Simulation summary

* LaMg2NbN4 in Pmn21, at 300 K: r2SCAN meta-GGA lattice thermal conductivity along the a axis 12 W/(m K), lattice thermal conductivity κl in the b direction 5.6 W/(m K), κL,c 8.5 W/(m K)
* R-3m YOF(0001)/P42/mnm TiO2(110): r2SCAN+rVV10 work of separation 0.731 J m⁻², shortest nearest-neighbor distance across the interface 1.93 Å, interfacial dipole energy -0.914 eV
* Nb2Ti3 in #139: WC computed energy gap 0.00 eV
* CdTe2Zn in #122, antisite Te on the Zn sublattice: r2SCAN+rVV10 with HSE06 band edges free-to-bound emission linewidth at 300 K (hole capture in charge state -1) 0.44 eV
* MnNi7 in #225, -0.75% equibiaxial strain in (001): r2SCAN meta-GGA atomic volume 10.8 Å³/atom
* AlCrFeMn in #160: r2SCAN meta-GGA average chromium spin moment with its induced spin polarisation included 2.06 Bohr magnetons, average manganese spin moment with its induced spin polarisation included 3.02 Bohr magnetons, average iron spin moment with its induced spin polarisation included 2.34 Bohr magnetons
* ErGeRh in #62: r2SCAN meta-GGA Er 5d PDOS per atom integrated over occupied states 2.1, occupied Er 5d band center relative to the Fermi level -2.67 eV, Rh 4d PDOS per atom integrated over occupied states 8.3, occupied Rh 4d band center relative to the Fermi level -2.77 eV, Ge 4s PDOS per atom integrated over occupied states 1.3, occupied Ge 4s band center relative to the Fermi level -9.29 eV
* Ca2O10Si2TiZr in #2: r2SCAN shifted to the HSE06 gap RI at 589 nm (vibration direction 44° from b) 1.84, refractive index for 589 nm light polarised at an angle of 23° to the a-axis 1.86, refractive index (589 nm, 17° from c) 1.98
* AuGeSr in #47: r2SCAN meta-GGA reflectance at 450 nm 37 %, reflectance at 550 nm 51 %, reflectance at 633 nm 47 %, reflectance at 650 nm 47 %
* Al3C6Hf4 in #194: r2SCAN meta-GGA electronic DOS at the Fermi energy 0.063 per eV per atom
* rhombohedral antimony, -1% equibiaxial strain in (11-20): PBEsol+SOC (remark: doubtful: the k-mesh, or the interpolation on it, may be too coarse) electronic density of states near the Fermi level (within about 0.2 eV) 0.078 states/eV per atom
* H4NO3V in #57: r2SCAN + SOC valence-band spin splitting 0.00 meV, valence-band spin-splitting coefficient α 0.00 eV Å, spin splitting ΔCB 0.00 meV, conduction-band spin-splitting coefficient α 0.00 eV Å
* R-3m PtCoO2(0001)/P3221 SiO2(01-11): r2SCAN+rVV10 (remark: this method failed a lab check: work of separation) work of separation 2.32 J m⁻²
* strontium hafnate in #148, +1% equibiaxial strain in (0001): TPSSh computed smallest valence-to-conduction band gap at the same k-point 5.614 eV [expt.: SrHfO3 (Pnma): band gap 6.1 eV (film, spectroscopic ellipsometry)]
* MgTaB4 in Immm: r2SCAN meta-GGA worst-axis ρ0λ 23.1 ×10⁻¹⁶ Ω m²
* KNdO3Pd in #12, electron transport: r2SCAN + SOC (remark: The undoped crystal's own electrons and holes change the coefficient by 10 μV/K or more up to 10¹⁹ per cm³ at 900 K, and the second set's often at heavier doping and lower temperature too. Those values hang on the gap, and on giving electrons and holes the same relaxation time. r2SCAN usually makes a gap too narrow. In the DFT code and without spin-orbit coupling, HSE06 gives these bands a gap of 2.35 eV) maximum PF/τ at 300 K 28 ×10¹⁰ W/(m K² s), maximum PF/τ at 600 K 51 ×10¹⁰ W/(m K² s), maximum PF/τ at 900 K 72 ×10¹⁰ W/(m K² s)
* Al2Mg3Zn4 in #12: r2SCAN meta-GGA 400–700 nm absorption cross section per volume of a sphere in water in the small-particle limit 7.1 μm²/μm³, 700–1350 nm absorption cross section per volume of a sphere in water in the small-particle limit 2.7 μm²/μm³
* frohbergite (iron ditelluride), r2SCAN-optimized structure: r2SCAN with independent particles and HSE06's gap, where absorption reaches 1 per μm (remark: by direct transitions alone, 0.65 eV above the indirect gap) computed optical gap 1.74 eV [expt.: band gap 0.92 eV (marcasite, polycrystal, thermal gap, from data above 600 K)]
* N3WZr2 in #12: DFT-LDA computed energy gap 0.00 eV
* AgCr2O6 in P-1: r2SCAN+U computed smallest direct band-gap energy Eg,dir 0.69 eV
* Ge7SiSn8 in #156, +1% equibiaxial strain in (11-20): GFN1-xTB (tight binding) strain energy per atom 1.284 meV/atom, ⟨σ∥⟩ (tension positive) 0.836 GPa
* BiCl6CsMn in #149: r2SCAN+U+rVV10 shifted to the HSE06 gap direct absorption edge (α = 1 μm⁻¹) 4.85 eV, computed onset energy in excess of the band gap Eg 0.06 eV, direct absorption edge (α = 10 μm⁻¹) 5.26 eV, linear absorption coefficient (direct transitions, 589 nm) 0.00 per μm, photovoltaic efficiency limit of a 0.5 μm film from direct optical transitions 0.0 %
* CuTe2Br in P21/c: HSE06 + SOC largest principal value of the undoped σ/τ tensor at 600 K 5.7e-05 ×10¹⁸ per Ω m s, largest principal value of the undoped σ/τ tensor at 900 K 0.0056 ×10¹⁸ per Ω m s, undoped conductivity-to-relaxation-time ratio in the second most conductive principal direction at 600 K 5e-05 ×10¹⁸ per Ω m s, undoped conductivity-to-relaxation-time ratio in the second most conductive principal direction at 900 K 0.0054 ×10¹⁸ per Ω m s, undoped electrical conductivity normalised by relaxation time τ (third principal axis, 600 K) 2e-05 ×10¹⁸ per Ω m s, undoped electrical conductivity normalised by relaxation time τ (third principal axis, 900 K) 0.0021 ×10¹⁸ per Ω m s
* silver copper sulfide in #62, Co atom occupying a Cu lattice site: r2SCAN with HSE06 band edges unpaired-electron count n_unp at a net charge of +1 3, unpaired-electron count n_unp at a net charge of 0 2